DFT results

Compound & Space group & System & Method & Result & experiment \\
\hline
trigonal GdCuBr & P-3m1 & - & r2SCAN+rVV10 & density 6.66 g/cm^3; energy relative to the most stable decomposition products 25 meV atom⁻¹; cohesive energy (E_coh) 4.35 eV atom⁻¹; DOS(EF) 0.56 per eV per atom & - \\
orthorhombic κ-gallium sesquioxide & - & V_{O}[0], site 4a at 0.02 0.17 0.14, O-rich & r²SCAN & unrelaxed defect formation energy 5.11 eV; ΔM_tot 0.0 μB & - \\
AgIn5S8 & P-42m & at 300 K & r2SCAN+rVV10 & phonon thermal conductivity (κph) 2.3 W/m-K; isotope-pure lattice thermal conductivity (LTC) 2.3 W/m-K; lattice thermal conductivity κL for 100 nm grains 1.6 W/m-K; lattice heat diffusivity 1.5 mm²/s; isochoric heat capacity Cv 1.51 MJ/(m³ K); heat-capacity-weighted anharmonic phonon linewidth as a percentage of frequency 2.4 & AgIn5S8 (alloy, Fd-3m): thermal conductivity 2.6 W/(m K) (300 K, absolute steady-state method) \\
monoclinic CdZn2S3 & Cc & - & HSE & computed VBM–CBM gap 2.78 eV & - \\
BaGe2F6 & C2/c & - & r²SCAN & me* along b 1.6 mₑ; effective mass of electrons at an angle of 12° to the crystallographic c axis 2.3 mₑ; CB effective mass me* at 12° from the a* direction 4.3 mₑ & - \\
HgAu2Se2 & C2/m & - & HSE & computed direct band gap 2.06 eV; computed energy gap including spin-orbit interaction 1.95 eV; computed direct gap Eg,dir with spin-orbit coupling included 2.03 eV & - \\
δ-MoN & P63mc & - & PBEsol+DMFT at 600 K & spectral weight on magnetic ions normalised to the total at the poorer edge of the DMFT energy gap, assigned 0 if there is no gap or a broad band sets it 0.00 % & - \\
cubic K2ScRuO6 & Fm-3m & - & GGA-PBEsol & bulk modulus K 144 GPa & - \\
V2O3(OH)3 & P-1 & - & r2SCAN+U & cell volume per atom 10.0 Å³ per atom & - \\
tetragonal LiIr2O6 & P42/mnm & - & r²SCAN & shear modulus G 77 GPa; modulus of elasticity 204 GPa & - \\
Y2MoO6 & C2/c & at 600 K & r²SCAN & phonon thermal conductivity (κph) 1.9 W/m-K; isotope-pure lattice thermal conductivity (LTC) 1.9 W/m-K; lattice thermal conductivity κL for 100 nm grains 1.8 W/m-K; lattice heat diffusivity 0.65 mm²/s; isochoric heat capacity Cv 3.00 MJ/(m³ K); heat-capacity-weighted anharmonic phonon linewidth as a percentage of frequency 5.0 & - \\
Rh2B & Pnma & - & r²SCAN & single-crystal elastic constant C11 371 GPa; single-crystal elastic constant C12 214 GPa; single-crystal elastic constant C13 236 GPa; single-crystal elastic constant C22 307 GPa; single-crystal elastic constant C23 176 GPa; single-crystal elastic constant C33 237 GPa & - \\